DFT results

[PET-MAD, harmonic (on a structure that the potential relaxed and DFT didn't)] LaMgOsH6 (F-43m), element: H: ratio of the lowest phonon gap's upper edge to its lower (1 if there is no gap) by a learned potential = 1.08, zero-point energy by a learned potential = 140.3 meV per atom, vibrational entropy at 298 K by a learned potential = 143.1 J/(mol K), harmonic heat capacity at 298 K by a learned potential = 115.2 J/(mol K), mean frequency of H's vibrations by a learned potential = 1066 cm⁻¹, root-mean-square displacement of H along one axis at 298 K by a learned potential = 0.175 Å
[PBEsol, quasi-harmonic to first order, at constant pressure, with the electrons' part, if any] CsCl-type LuPd (Pm-3m): heat capacity at constant pressure at 300 K by PBEsol = 51.0 J/(mol K)
[GGA-PBEsol] CsCl-type CdSc: mean linear thermal expansion coefficient at 300 K = 12.44 10⁻⁶/K, mean Grüneisen parameter at 300 K = 1.478, heat capacity at constant pressure at 300 K = 50.18 J/(mol K), entropy at 298.15 K = 80.32 J/(mol K)
[GGA-PBEsol] rock salt KH (remark: doubtful): mean linear thermal expansion coefficient at 300 K = 36.32 10⁻⁶/K, mean Grüneisen parameter at 300 K = 1.136, heat capacity at constant pressure at 300 K = 39.18 J/(mol K), entropy at 298.15 K = 50.34 J/(mol K); vs expt.: linear thermal expansion coefficient = 31.9 10⁻⁶/K (295 to 543 K, in situ synchrotron powder XRD), heat capacity = 37.91 J/(mol K)
[a learned potential, harmonic, on a structure that the potential relaxed and DFT didn't] SnNiKO4 (C2, monoclinic): ratio of the lowest phonon gap's upper edge to its lower (1 if there is no gap) by a learned potential = 1.05, zero-point energy by a learned potential = 66.4 meV per atom, vibrational entropy at 298 K by a learned potential = 134.4 J/(mol K)
[self-consistent phonons (a learned potential corrected by r2SCAN, on DFT's structure as the potential relaxed it when warm)] Ca3SbP (Pnma, orthorhombic), temperature: 300: vibrational entropy at 300 K by SCPH in a potential corrected to r2SCAN = 179.5 J/(mol K), temperature from which it is stable by SCPH in a potential corrected to r2SCAN = 0.0 K
[PET-OMAD-S (machine-learned potential)] Al2CuAg (R3m, rhombohedral): lowest optical phonon at the zone centre (negative if imaginary) = 40.22 cm⁻¹, mean linear thermal expansion coefficient at 300 K = 16.59 10⁻⁶/K, mean Grüneisen parameter at 300 K = 1.927, heat capacity at constant pressure at 300 K = 95.96 J/(mol K), entropy at 298.15 K = 132.28 J/(mol K)
[PBEsol, harmonic] Tl3NaTe4 (I422, tetragonal), element: Na: ratio of the lowest phonon gap's upper edge to its lower (1 if there is no gap) by PBEsol = 1.2, zero-point energy by PBEsol = 13.6 meV per atom, vibrational entropy at 298 K by PBEsol = 438.4 J/(mol K), mean frequency of Na's vibrations by PBEsol = 86 cm⁻¹, mean force constant of Na by PBEsol = 10 N/m, root-mean-square displacement of Na along one axis at 0 K by PBEsol = 0.0965 Å
[GGA-PBEsol] D022 Al3Ti: entropy at 298.15 K = 89.44 J/(mol K); vs expt.: standard entropy = 94.56 J/(mol K) (298 K)
[PET-OMAD-S (machine-learned potential)] Cd2BaSb2 (P-3m1, trigonal): lowest optical phonon at the zone centre (negative if imaginary) = 37.90 cm⁻¹, mean linear thermal expansion coefficient at 300 K = 9.073 10⁻⁶/K, mean Grüneisen parameter at 300 K = 0.831, heat capacity at constant pressure at 300 K = 123.30 J/(mol K), entropy at 298.15 K = 248.40 J/(mol K)
[PBEsol, harmonic, at constant volume] AgSrP (P63/mmc, hexagonal), element: Sr: harmonic heat capacity at 298 K by PBEsol = 71.1 J/(mol K)
[PET-OMAD-S (machine-learned potential)] HfZr2N3 (I4/mmm): lowest optical phonon at the zone centre (negative if imaginary) = 136.7 cm⁻¹, mean linear thermal expansion coefficient at 300 K = 6.710 10⁻⁶/K, mean Grüneisen parameter at 300 K = 1.834, heat capacity at constant pressure at 300 K = 118.50 J/(mol K), entropy at 298.15 K = 121.38 J/(mol K)
[GGA-PBEsol] matlockite (PbFCl) (P4/nmm): entropy at 298.15 K = 117.51 J/(mol K); vs expt.: standard entropy = 121.75 J/(mol K)
[r2SCAN+rVV10, harmonic] CuTe (F-43m, cubic): ratio of the lowest phonon gap's upper edge to its lower (1 if there is no gap) by r2SCAN = 1.27, zero-point energy by r2SCAN = 23.8 meV per atom, vibrational entropy at 298 K by r2SCAN = 84.0 J/(mol K); vs expt.: CuTe (Pmmn): standard entropy = 85.6 J/(mol K) (at 298 K, from the electromotive force of cells)
[PET-MAD, harmonic (on a structure that the potential relaxed and DFT didn't)] Ni5LaH4 (P3m1, trigonal), element: H: ratio of the lowest phonon gap's upper edge to its lower (1 if there is no gap) by a learned potential = 1.06, zero-point energy by a learned potential = 102.8 meV per atom, vibrational entropy at 298 K by a learned potential = 233 J/(mol K), harmonic heat capacity at 298 K by a learned potential = 158 J/(mol K), mean frequency of H's vibrations by a learned potential = 1159 cm⁻¹, root-mean-square displacement of H along one axis at 298 K by a learned potential = 0.167 Å
[PET-OMAD-S (machine-learned potential)] BiAgBa (P63/mmc, hexagonal): entropy at 298.15 K = 158.04 J/(mol K)